Calculated properties

| compound | symmetry | case | expt. | method | remark | result |
|---|---|---|---|---|---|---|
| Bi1 I6 In2 Li1 | R3, rhombohedral | - | - | HISS | - | elastic constant C13 4.22 GPa; elastic constant C33 12.15 GPa; elastic constant C44 3.87 GPa; Poisson's ratio (Hill average) 0.279; longitudinal speed of sound in a polycrystal 1.824 km/s; transverse speed of sound in a polycrystal 1.009 km/s |
| La2MgNi2 | P4/mbm | - | - | r2SCAN | - | colour CIELAB (L*) 81; colour CIELAB (a*) -2; colour CIELAB (b*) 0.00; colour CIELAB (C*) 2 |
| In1 Se8 W4 | F$\bar{4}$3m, cubic | - | - | r2SCAN | - | net magnetic moment 0.08 μB per atom |
| olivine-type Mg$_2$GeSe$_4$ | - | - | - | r2SCAN+rVV10 | - | volume 23.7 Å³ per atom |
| kojonenite (Pd$_7$SnTe$_2$) | - | - | - | r2SCAN | - | unscreened plasma energy of free electrons 4.34 eV; least unscreened plasma energy over polarisations 3.70 eV; lowest plasmon 15.01 eV; plasmonic quality −ε1/ε2 at 633 nm 0.67; sunlight absorbed by an opaque piece 38 %; daylight through a 10 nm film 40 % |
| Bi1 Mg3 Pt12 | P4/mmm, tetragonal | - | - | r2SCAN | - | field gradient Vzz (Bi) 20.6 ×10²¹ V/m²; field gradient's asymmetry (Bi) 0.00; quadrupole coupling size (Bi) 210 MHz; highest NQR line (Bi) 35.0 MHz |
| Ca4Ni2RhC5 | C2/m | - | - | r2SCAN | - | bulk modulus 87 GPa |
| amorphous Si69Mg31 oxide | - | - | - | r2SCAN+rVV10 | a learned potential made the glass | density 2.525 g/cm³; Young's modulus 78.806 GPa; mean coordination of the cations 4.195; mean bond length 1.760 Å; formation energy -2.956 eV/atom |
| CsSnI$_2$Br perovskite | P4/mmm, tetragonal | - | - | r2SCAN+rVV10 | - | field gradient Vzz (Cs) -0.40 ×10²¹ V/m²; field gradient's asymmetry (Cs) 0.00; quadrupole coupling size (Cs) 0.033 MHz; highest NQR line (Cs) 0.007 MHz; field gradient Vzz (Sn) 1.23 ×10²¹ V/m²; field gradient's asymmetry (Sn) 0.00 |
| amorphous Si$_{0.82}$Al$_{0.18}$O$_{0.378}$N$_{1.021}$ | - | - | - | r2SCAN with HSE06's shift | a learned potential made the glass | computed Tauc gap 4.892 eV; refractive index at 633 nm 1.911 |
| BaZrO3 | I4/mcm | holes | - | HSE06 + spin-orbit coupling | - | highest power factor over relaxation time (300 K) 35 ×10¹⁰ W/(m K² s); highest power factor over relaxation time (600 K) 67 ×10¹⁰ W/(m K² s); highest power factor over relaxation time (900 K) 87 ×10¹⁰ W/(m K² s) |
| Cs4GeS4 | P42/nmc | - | - | r2SCAN+rVV10 | - | electrons per atom (filled shells, Cs 5p) 6.0; band centre from the valence band top (filled shells, Cs 5p) -7.93 eV; electrons per atom (filled shells, Ge 4s) 1.2; band centre from the valence band top (filled shells, Ge 4s) -9.38 eV; electrons per atom (filled shells, Ge 4p) 2.3; electrons per atom (filled shells, S 3p) 5.0 |
| kesterite Cu2ZnGeS4 | I-4 | -3% biaxial strain in the (110) plane | unstrained Cu2ZnGeS4 (I-4): band gap = 2.11 eV (10 K, optical transmission) | PBEsol | - | computed band gap 0.69 eV |
| Ba1 Ge1 Ni1 | P2$_1$3, cubic | - | - | r2SCAN | - | states at the Fermi level per eV per atom of its element (Ba 5d) 0.19; states at the Fermi level per eV per atom of its element (Ni 3d) 0.22; states at the Fermi level per eV per atom of its element (Ge 4s) 0.010; states at the Fermi level per eV per atom of its element (Ge 4p) 0.24 |
| Ir2NiO6 | P42/mnm | (100) surface, 4.4 Å film | - | LDA | - | density of states within about 0.2 eV of the Fermi level 0.935 states/eV per atom; spin polarisation near the Fermi level -9.58 %; largest spin moment on one atom 0.294 μB |
| Ba1 O3 V1 | P6$_3$/mmc, hexagonal | double counting: following, bands: r2scan, kelvin: 600 | - | r2SCAN+DMFT at 600 K, paramagnetic | - | paramagnet's gap by DMFT 0.0 eV; paramagnet's largest lasting local moment along one axis by DMFT 0.54 μB; largest instantaneous local moment along one axis by DMFT 1.57 μB |
| γ'-MoC | P63/mmc | at 8 GPa | - | PBEsol | without LO-TO splitting | highest zone-center phonon frequency 736 cm⁻¹ |
| Cd2 O1 S1 | I$\bar{4}$2d, tetragonal | - | - | r2SCAN | - | volume 20.3 Å³ per atom |
| In3 La3 Pd1 Pt2 | P$\bar{6}$2m, hexagonal | - | - | r2SCAN | - | mean Bader charge (La) 1.50 e; mean Bader charge (Pd) -1.10 e; mean Bader charge (Pt) -1.63 e; mean Bader charge (In) -0.05 e |
| Ag7 Au4 Sb1 | C2/m, monoclinic | recoil-free γ-ray resonance absorption by antimony-121 | - | r2SCAN | - | isomer shift against InSb (Sb) -2.14 mm/s; quadrupole coupling (Sb) 3.28 mm/s; field gradient Vzz (Sb) -7.47 ×10²¹ V/m²; field gradient's asymmetry (Sb) 0.69 |
| CuCo2Fe3(PO4)6 | R3 | - | - | r2SCAN+U | - | energy above hull 84 meV/atom; density 3.62 g/cm³ |
| amorphous Si76H18C6 at 2.363 g/cm³ | - | - | - | r2SCAN+rVV10 | a learned potential made the glass; the alloy has partly unmixed | harmonic heat capacity (100 K) 0.304 J/(g K); harmonic heat capacity (150 K) 0.473 J/(g K); harmonic heat capacity (200 K) 0.606 J/(g K); harmonic heat capacity (250 K) 0.704 J/(g K); harmonic heat capacity (300 K) 0.775 J/(g K); harmonic heat capacity (400 K) 0.869 J/(g K) |
| Se | P-1 | at 1 GPa | Se (P21/c) at ambient pressure: volume = 30.28 Å³/atom (diffraction) | LDA | - | volume 25.6 Å³ per atom |
| Au2 Cu3 Zn3 | Pmmm, orthorhombic | - | - | r2SCAN | - | interband ε2 (0.5 eV) 58; interband ε2 (0.75 eV) 21; interband ε2 (1 eV) 8.1; interband ε2 (1.25 eV) 4.2; interband ε2 (1.5 eV) 2.6; interband ε2 (2 eV) 3.8 |
| Ni7Pt3 | Pmm2 | - | - | r2SCAN | - | plasma frequency 5.75 eV; rms Fermi velocity 3.79 ×10⁵ m/s; resistivity times mean free path 7.37 ×10⁻¹⁶ Ω m²; lowest plasma frequency 5.16 eV; highest plasma frequency 6.59 eV; resistivity times mean free path along best axis 5.38 ×10⁻¹⁶ Ω m² |
| Au2 Rb2 S1 Se1 | Amm2, orthorhombic | - | - | r2SCAN+rVV10 | - | electron mass (along a) 0.27 m_e; electron mass (along c) 0.41 m_e; electron mass (along b) 1.0 m_e |
| As1 O1 Y1 Zn1 | R$\bar{3}$m, rhombohedral | - | - | r2SCAN | - | elastic constant (C11) 180 GPa; elastic constant (C12) 66.3 GPa; elastic constant (C13) 52.8 GPa; elastic constant (C33) 182 GPa; elastic constant (C44) 47.4 GPa; elastic constant (C14) -3.9 GPa |
| Rh3 Ti2 Zr1 | P4/mmm, tetragonal | - | - | r2SCAN | - | site moments (Zr) 0.13 μB |
| diamond-cubic Ge | Fd-3m | Ga on Ge's site next to Ga on Ge's site | - | HSE06 | - | binding energy (positive if they attract) (Ga_Ge(-1) + Ga_Ge(-1) → Ga_Ge–Ga_Ge(-2)) -0.53 eV |
| OII-HfO$_2$ | - | biaxial ε$_∥$ = +2.4%, (001) plane | unstrained HfO2 (P21/c): volume = 11.53 Å³/atom (diffraction) | HSE06 | - | volume 10.2 Å³ per atom |
| Lu1 O8 Sc1 V3 | Cm, monoclinic | - | - | HSE06 | - | net magnetic moment 0.38 μB per atom |
| Na6Fe2(CO3)4(SO4) | Fddd | - | - | r2SCAN+U | - | elastic constant (C11) 113 GPa; elastic constant (C12) 43.4 GPa; elastic constant (C13) 41.2 GPa; elastic constant (C22) 98.6 GPa; elastic constant (C23) 40.6 GPa; elastic constant (C33) 98.5 GPa |